DFT results

Ta2CuPdAl2 [C2/m] / mBEEF / V/N: 15 Å³ per atom
Cs2Ni3S4 (cesium nickel sulfide) [P63/mmc], P_{S} center, at (0, 0, 0.15) on a 4e lattice site / r²SCAN+rVV10 with HSE06 band edges / number of unpaired spins in charge state +1: 0.00 / number of unpaired spins in charge state 0: 1 / number of unpaired spins in charge state -1: 0.00
Ca-Pt compound Ca2Pt7 [R-3m] / r²SCAN / g(EF): 0.45 per eV per atom
calcite CaCO3 [R-3c] / r²SCAN / optical permittivity ε_opt: 2.63 / ionic contribution to the dielectric constant: 5.83 / refractive index (RI): 1.62 / optical birefringence: 0.171 / below-bandgap Fresnel reflectance: 0.056 / electronic polarizability volume: 5.14 Å³ per formula unit [measured: electronic permittivity 2.17 (along c, infrared reflectance), refractive index 1.63 (average, white pigment), size of the birefringence 0.172 (calcite, optically negative)]
Rb3PaS8 [I-42m] / r²SCAN+rVV10 shifted to the HSE06 gap / ordinary-ray index of refraction at a wavelength of 589 nm: 2.19 / refractive index nc at 589 nm: 2.39
HfZrO (hafnium zirconium oxide) [P3m1] / r²SCAN / electrical resistivity at 300 K: 23 μΩ·cm
majindeite (Mg2Mo3O8), N_{O} center, 2b position, fractional coordinates 1/3, 2/3, 0.82 / r²SCAN with HSE06 band edges / charge-state transition level (0/+1) referenced to the VBM: 0.77 eV / charge-state transition level (0/+1) under the CBM: 1.13 eV / charge-state transition level (-1/0) referenced to the VBM: 1.03 eV / charge-state transition level (-1/0) under the CBM: 0.87 eV
KNiPS4 [P42/mnm] / r²SCAN+rVV10 / Δa/a (%) per 1% ΔV/V: 0.17 / Δc/c0 in percent at a ΔV/V0 of 1%: 0.65
Ca4Sb2S [I-42d], mobile electrons / r²SCAN+SOC (remark: The undoped crystal's own electrons and holes change the coefficient by 10 μV/K or more up to 10¹⁸ per cm³ at 900 K, and the second set's often at heavier doping and lower temperature too. Those values hang on the gap, and on giving electrons and holes the same relaxation time. r2SCAN usually makes a gap too narrow. HSE06 gives these bands a gap of 1.60 eV) / max. power factor/τ (T = 300 K): 16 ×10¹⁰ W/(m K² s) / max. power factor/τ (T = 600 K): 33 ×10¹⁰ W/(m K² s) / max. power factor/τ (T = 900 K): 40 ×10¹⁰ W/(m K² s)
SrTaNO2 [Pmc21], +1% uniaxial strain along [010] / r²SCAN / calculated VBM–CBM gap: 1.6 eV [measured: unstrained SrTaNO2 (I4/mcm): band gap 2.1 eV]
Cu2P7 [C2/m] / r²SCAN / V/N: 18 Å³ per atom
MnSn(PO4)2 [C2/m] / r²SCAN+U / formation enthalpy: -2.3 eV per atom
Fe6Ge2B [P-62m], (10-10) surface / r²SCAN / surface energy σ: 1.6 J/m2
melt-quenched amorphous AlNO (atomic ratio Al:N:O = 42.9:14.3:42.9), F_{N} center, avg. over sites, EF = 0 at the VBM, F2 and N2 molecule references / r²SCAN (remark: the same calculation in HSE06 failed its lab check in oxides; a learned potential made the glass) / defect formation energy E_f in the +2 charge state: -5.30 eV / defect formation energy E_f in the +1 charge state: -2.21 eV / defect formation energy E_f in the 0 charge state: 0.06 eV / defect formation energy E_f in the -1 charge state: 3.94 eV
CsLiZnCl4 (cesium lithium zinc chloride) [P21/m] / r²SCAN+rVV10 / effective mass of holes in the b direction: 0.64 m0 / m*h,a: 10 m0
K-Sn compound KSn [I41/acd] / r²SCAN / calculated VBM–CBM gap: 1.1 eV